Calculated properties

r2SCAN+rVV10 predicts that Rb2CoMnS4 in Fddd, orthorhombic has a site moments (Co) of 2.36 μB, a site moments (Mn) of -3.04 μB and a site moments (S) of 0.15 μB. DFT-r2SCAN gives Ba3Rh2Sn4 in C2/m, monoclinic a colour CIELAB (L*) of 72, a colour CIELAB (a*) of 1, a colour CIELAB (b*) of 4 and a colour CIELAB (C*) of 4. DFT-r2SCAN gives SrEuZn2O2S2 in P3m1 a field gradient Vzz (Sr) of 9.35 ×10²¹ V/m², a field gradient's asymmetry (Sr) of 0.00, a quadrupole coupling size (Sr) of 69.0 MHz, a highest NQR line (Sr) of 11.5 MHz, a field gradient Vzz (Eu) of 19.1 ×10²¹ V/m² and a field gradient's asymmetry (Eu) of 0.00. DFT-r2SCAN gives KNaCu2C4 in P4/mmm, tetragonal a density of 2.447 g/cm³, a mean distance to the nearest neighbour of 1.814 Å, a lattice constant a of 4.046 Å, a lattice constant c of 19.67 Å and a mean distance from the Na site to its 8 nearest neighbours of 2.929 Å. r2SCAN+rVV10 gives C10H8Cl2CuN2 in P-1, triclinic a volume of 10.7 Å³/atom. Measurements on it find a volume of 11.06 Å³/atom (120 K, diffraction). DFT-r2SCAN gives U2AsON in P3m1, trigonal a states at the Fermi level of 0.35 per eV per atom. DFT-r2SCAN predicts that Ca2PO3N in Pnma, orthorhombic has an elastic constant (C11) of 196 GPa, an elastic constant (C12) of 62.3 GPa, an elastic constant (C13) of 56.2 GPa, an elastic constant (C22) of 146 GPa, an elastic constant (C23) of 72.0 GPa and an elastic constant (C33) of 185 GPa. DFT-r2SCAN predicts that BaIrCl6 in R-3m, rhombohedral has a lowest optical phonon at the zone centre (negative if imaginary) of -39.15 cm⁻¹. DFT-r2SCAN gives V14WAl in Cmmm a field gradient Vzz (W) of 14.6 ×10²¹ V/m², a field gradient's asymmetry (W) of 0.45, a field gradient Vzz (Al) of -0.47 ×10²¹ V/m², a field gradient's asymmetry (Al) of 0.01, a quadrupole coupling size (Al) of 1.68 MHz and a highest NQR line (Al) of 0.505 MHz. HSE06+D3 predicts that chalcopyrite MgSiAs2 in I-42d has an energy of formation of -0.37 eV/atom. DFT-HSE06 predicts that tetragonal Mg2CoH5 has a calculated least direct gap of 2.61 eV. DFT-r2SCAN gives La2Ir5Ga2 in R-3m, rhombohedral an interband ε2 (0.5 eV) of 101, an interband ε2 (0.75 eV) of 68, an interband ε2 (1 eV) of 51, an interband ε2 (1.25 eV) of 48, an interband ε2 (1.5 eV) of 39 and an interband ε2 (2 eV) of 22. r2SCAN+rVV10 gives Rb2VS3 in Cmcm, orthorhombic a hole mass (along c) of 9.4 m_e. DFT-PBEsol gives LiCuHfBr6 in R3, rhombohedral a bulk modulus of 10 GPa. r2SCAN shifted to the HSE06 gap predicts that FrHgF3 in Pm-3m has a direct absorption at 589 nm of 0.00 per μm and an efficiency of an ideal solar cell 0.5 μm thick by direct absorption of 0.0 %. r2SCAN+SOC predicts that Zr2TiNi3PdAs4 in Pm (remark: The undoped crystal's own electrons and holes change the coefficient by 10 μV/K or more up to 10²⁰ per cm³ at 300 K, up to 10²¹ at 600 K and up to 10²¹ at 900 K, and the second set's often at heavier doping and lower temperature too. Those values, of which some even have their sign reversed, hang on the overlap, and on giving electrons and holes the same relaxation time. r2SCAN can close a real gap. HSE06 gives these bands no gap) has a undoped Seebeck coefficient (best conducting, 300 K) of 9 μV/K, a undoped Seebeck coefficient (best conducting, 600 K) of 25 μV/K, a undoped Seebeck coefficient (best conducting, 900 K) of 30 μV/K, a undoped Seebeck coefficient (second, 300 K) of -25 μV/K, a undoped Seebeck coefficient (second, 600 K) of -49 μV/K and a undoped Seebeck coefficient (second, 900 K) of -52 μV/K. r2SCAN+rVV10 gives Zr2Al3 in Cmcm a volume of 18.6 Å³/atom. DFT-r2SCAN predicts that TaCoSi in Pnma, orthorhombic has a unscreened plasma energy of free electrons of 1.52 eV, a least unscreened plasma energy over polarisations of 1.19 eV, a lowest plasmon of 22.18 eV, a sunlight absorbed by an opaque piece of 45 %, a daylight through a 10 nm film of 20 % and a width of hyperbolic range of 0.00 eV. r2SCAN+rVV10 predicts that Ba5Bi3 in P63/mcm, hexagonal (for T = 300 K) has a lattice thermal conductivity within one 100 nm grain (a) of 0.55 W/(m K), a lattice thermal conductivity within one 100 nm grain (b) of 0.55 W/(m K) and a lattice thermal conductivity within one 100 nm grain (c) of 0.41 W/(m K). Boltzmann equation in r2SCAN predicts that LaGa(BO3)2 in R-3, rhombohedral (temperature: 300) has a mean lattice thermal conductivity at 300 K by the Boltzmann equation in r2SCAN of 4.14 W/(m K), a lattice thermal conductivity in r2SCAN at 300 K in the worst direction of 3.30 W/(m K), a ratio of the best direction's lattice thermal conductivity to the worst's at 300 K by the Boltzmann equation in r2SCAN of 1.38, a mean width of the phonons, as a share of their frequency, at 300 K by the Boltzmann equation in r2SCAN of 3.18 % and a share of the lattice thermal conductivity that is tunnelling between modes at 300 K by the Boltzmann equation in r2SCAN of 9.52 %. DFT-r2SCAN gives the (213) surface plane of ZnVN2 in I-42d, tetragonal a surface energy of 1.44 J/m2. DFT-r2SCAN predicts that Pd3ThSe4 in Pm-3n, cubic has a bulk modulus of 97 GPa. r2SCAN with HSE06 band edges gives interstitial C (C_i) in HfO2 in Pca21, orthorhombic (at the allowed chemical potentials that minimize its formation energy) a formation energy with Fermi level at valence band top (charge -2) of 13.54 eV. DFT-r2SCAN predicts that VWAl in P3m1, trigonal has an elastic constant (C11) of 369 GPa, an elastic constant (C12) of 152 GPa, an elastic constant (C13) of 103 GPa, an elastic constant (C33) of 412 GPa, an elastic constant (C44) of 86.6 GPa and an elastic constant (C14) of -41.6 GPa. DFT-r2SCAN predicts that Co5Ir4 in I4/mmm, tetragonal (remark: metallic, and in good metals electrons carry most of the heat) has a bulk over shear modulus of 2.14, a longitudinal sound speed of 5.25 km/s, a transverse sound speed of 2.81 km/s, a mean sound speed of 3.14 km/s, a Debye temperature of 403 K and a minimum lattice thermal conductivity of 1.1 W/(m K). DFT-r2SCAN gives the 193Ir Mössbauer spectrum of La3IrPd in C2/m, monoclinic an isomer shift against Ir metal (Ir) of 3.51 mm/s. DFT-r2SCAN predicts that Co58P25B12Fe5 metallic glass (remark: a learned potential made the glass) has a density of 7.34 g/cm³. DFT-r2SCAN predicts that Li2PbGeSe4 in Cm, monoclinic has a field gradient Vzz (Li) of 0.166 ×10²¹ V/m², a field gradient's asymmetry (Li) of 0.04, a quadrupole coupling size (Li) of 0.161 MHz, a highest NQR line (Li) of 0.081 MHz, a field gradient Vzz (Pb) of -4.53 ×10²¹ V/m² and a field gradient's asymmetry (Pb) of 0.69. r2SCAN shifted to the HSE06 gap+SOC predicts that Pb(HF2)2 in Fddd, orthorhombic has a refractive index at long wavelengths of 1.59, an electronic permittivity of 2.54, a refractive index at 589 nm of 1.62, a birefringence at long wavelengths of 0.046, a birefringence at 589 nm of 0.046 and a Abbe number of 41. DFT-r2SCAN predicts that Mg4Co2In5 in P2/m, monoclinic has an electrons per atom (filled shells, Co 3d) of 8.0, a band centre from the Fermi level (filled shells, Co 3d) of -2.06 eV, an electrons per atom (filled shells, In 5s) of 1.4, a band centre from the Fermi level (filled shells, In 5s) of -5.38 eV, an electrons per atom (filled shells, In 5p) of 2.5 and a band centre from the Fermi level (filled shells, In 5p) of -3.13 eV. DFT (LDA) gives Sc2C in P-3m1, trigonal an energy of formation of -0.47 eV/atom. DFT-r2SCAN predicts that V2CSb in P63/mmc, hexagonal has a net moment of 0.00 μB/atom.